Q: What does r²SCAN give for NbCoRhZn (F-43m)?
A: The volume is 13.9 A^3/atom.

Task: estimate the r2SCAN+rVV10 result for In2CuSe3S (P1).
Answer: NN Cu–S separation 2.26 Å, NN Cu–Se separation 2.39 Å and NN In–S separation 2.48 Å

Q: What does r²SCAN give for the (100) Sr2Sb2O5 surface (Pnma) (outermost layer O, subsurface 2 Sb, from the bulk band edges)?
A: The valence band maximum below the vacuum level is 5.25 eV.

Q: What does GW (G₀W₀@r2SCAN) give for calcium indate (Fd-3m)?
A: The calculated energy band gap is 4.04 eV.
In experiments on CaIn2O4 (Pnma), the band gap is 3.2 eV (powder, approximate, RuO2-loaded photocatalyst).

Q: What does r²SCAN give for Al8NbSc3 (R3m)?
A: The C_abs/V of a small sphere in water (400–700 nm) is 12 μm²/μm³ and the C_abs/V of a small sphere in water (700–1350 nm) is 3.4 μm²/μm³.

Q: What does r2SCAN+U give for BaMn3P4O14 (P2_1/c) (300 K)?
A: The cubic anharmonic force as a percentage of the harmonic force at classical thermal displacements is 14, the four-phonon share of heat-carrying phonon scattering in per cent is 6 and the percent of lattice heat conduction due to interband phonon tunneling is 19.

Task: estimate the r2SCAN+rVV10 result for BaTe2 (C2/m).
Answer: shortest Te–Te distance 2.97 Å and NN Ba–Te separation 3.50 Å

Q: What does PET-OMAD-S (machine-learned potential) give for Ga2LiNaS4 (I-4)?
A: The E_f is -0.99 eV per atom.

Task: estimate the GGA-PBEsol result for ZrHf3O8 (Amm2) (+3% biaxial strain parallel to (001)).
Answer: calculated energy band gap 3.76 eV

Q: What does r²SCAN give for PtY (Cmcm)?
A: The average partial charge on yttrium by Bader partitioning is 1.75 e and the average partial charge on platinum by Bader partitioning is -1.75 e.

Q: What does r²SCAN give for Al3W2V4C3 (C2/c)?
A: The C 2p PDOS per atom integrated over occupied states is 3.2 and the E_F-referenced center of mass of the occupied C 2p partial DOS is -5.35 eV.

Task: estimate the mBEEF result for hexagonal magnesium boron nitride (+1.5% uniaxial strain parallel to [1-100]).
Answer: volume 12.4 A^3/atom
In experiments on unstrained Mg3BN3 (P63/mmc), the volume is 12.46 Å³/atom (diffraction).

Q: What does r2SCAN with HSE06's shift give for amorphous SiO2-MgO (molar ratio 81:19) (remark: a learned potential made the glass)?
A: The calculated E_g (Tauc) is 6.735 eV and the real part of the refractive index at 633 nm is 1.519.

Q: What does HSE give for Fe2NiPd (Cmmm) (on the lattice of Fe2PtPd) (remark: without LO-TO splitting)?
A: The ω_max(Γ) is 225 cm-1.

Q: What does r2SCAN shifted to the HSE06 gap give for Zn2Li3SbO6 (C2/m)?
A: The direct absorption onset at α = 1 μm⁻¹ is 5.42 eV, the calculated absorption onset relative to the band gap is 0.86 eV, the direct absorption onset at α = 10 μm⁻¹ is 5.90 eV, the direct absorption coefficient at 589 nm is 0.00 per μm and the maximum theoretical PV efficiency for a 0.5-micrometer-thick absorber (direct absorption only) is 0.0 %.

Task: estimate the r²SCAN result for BaAc2H8 (Immm).
Answer: calculated energy band gap 2.11 eV

Q: What does r²SCAN give for MoW2Ta3 (Cmmm)?
A: The C_abs/V of a small sphere in water (400–700 nm) is 14 μm²/μm³ and the C_abs/V of a small sphere in water (700–1350 nm) is 4.3 μm²/μm³.

Q: What does r²SCAN give for ScZrPd2 (Fm-3m)?
A: The density of states at the Fermi energy is 0.81 per eV per atom.

Q: What does r2SCAN with HSE06 band edges give for a Mg-on-Na substitution in PdNa2O2 (Immm) (at the chemical potential limit most favorable to the defect) (remark: further charges may be stable)?
A: The defect formation energy E^f for a mid-gap Fermi level is 1.79 eV.

Q: What does r²SCAN give for MnYS3 (Pnma)?
A: The μ_0M_s is 0.48 T and the spin polarization ratio at the Fermi level is 100 %.

Task: estimate the r²SCAN result for ZnCu2Nb (P4/mmm).
Answer: real part of the relative permittivity at 633 nm -5.2 and imaginary part of the relative permittivity at 633 nm 11

Task: estimate the r²SCAN result for Cu4TlSe3 (P4/mmm).
Answer: real part of the relative permittivity at 633 nm 10 and imaginary part of the relative permittivity at 633 nm 7.8

Q: What does r2SCAN+rVV10 give for Al5PAsSb3 (R3m)?
A: The hole conductivity effective mass (directional harmonic mean) is 0.249 m0.

Q: What does r²SCAN give for Cu2ZnSiSe4 (I-42m)?
A: The hole effective mass m_h* in the (001) plane is 0.71 m0 and the effective mass of holes in the c direction is 0.73 m0.

Q: What does GGA-PBEsol give for Rb2MgH4 (I4/mmm)?
A: The calculated minimum direct band gap is 3.463 eV.

Task: estimate the BEEF-vdW result for Ag2SiSeTe2 (Cmc2_1).
Answer: hole conductivity effective mass (directional harmonic mean) 0.593 m0

Task: estimate the r²SCAN result for BaRh5P2 (Immm) (remark: metallic, and in good metals electrons carry most of the heat).
Answer: ratio of bulk modulus to shear modulus 2.34, compressional wave velocity 5.04 km s⁻¹, v_t 2.63 km s⁻¹, v_m 2.94 km s⁻¹, Θ_D 345 K and theoretical minimum κ_L 0.89 W/m-K

Q: What does r²SCAN give for Al3PtY3Ge2 (P-62m)?
A: The V_zz(Ge) is -10.7 ×10²¹ V/m², the asymmetry parameter of the electric field gradient at Ge is 0.00, the magnitude of C_Q(Ge) is 50.9 MHz and the highest NQR transition frequency for Ge is 8.48 MHz.

Q: What does r²SCAN give for PtMgBi2O6 (P2_1/c)?
A: The ratio of bulk modulus to shear modulus is 1.65, the compressional wave velocity is 4.39 km s⁻¹, the v_t is 2.54 km s⁻¹, the v_m is 2.82 km s⁻¹, the Θ_D is 361 K and the theoretical minimum κ_L is 0.97 W/m-K.

Q: What does r²SCAN give for the (11-20) Au2Ag3K surface (P6/mmm)?
A: The surface formation energy is 0.75 J m-2.

Task: estimate the r2SCAN with HSE06 band edges result for Zn on the S site in zinc-blende ZnS (F-43m).
Answer: zero-phonon energy for hole capture at a centre of charge +1 1.74 eV, relaxation energy E_rel (hole capture, initial charge +1) 0.56 eV, avg. phonon energy (h⁺ capture at q = +1) 23 meV, lower-bound Huang-Rhys factor for capture of a hole by the defect with charge +1 24.9, classical energy barrier for hole capture by multiphonon emission at charge +1 0.62 eV and emission maximum assuming radiative hole capture by a center of charge +1 1.18 eV

Task: estimate the r²SCAN result for NpLa2CaN4 (Fmm2).
Answer: La 5d PDOS per atom integrated over occupied states 1.4, VBM-referenced center of mass of the occupied La 5d partial DOS -2.72 eV, La 4f PDOS per atom integrated over occupied states 0.2, VBM-referenced center of mass of the occupied La 4f partial DOS -2.23 eV, Np 6d PDOS per atom integrated over occupied states 1.8 and VBM-referenced center of mass of the occupied Np 6d partial DOS -2.85 eV